Simulation summary

- SrSc3Te6 (C2/m), spin-orbit: if heavy: the Boltzmann equation for a metal (r2SCAN, scaled by Ziman's formula, with PBEsol's spin-orbit correction) phonon-limited resistivity at 77 K by Ziman's formula in r2SCAN, with any correction for spin-orbit coupling 9.85 μΩ cm
- gahnite (zinc aluminate): optB86b-vdW bulk modulus 197 GPa; vs lab value: bulk modulus = 202 GPa (normal spinel, powder)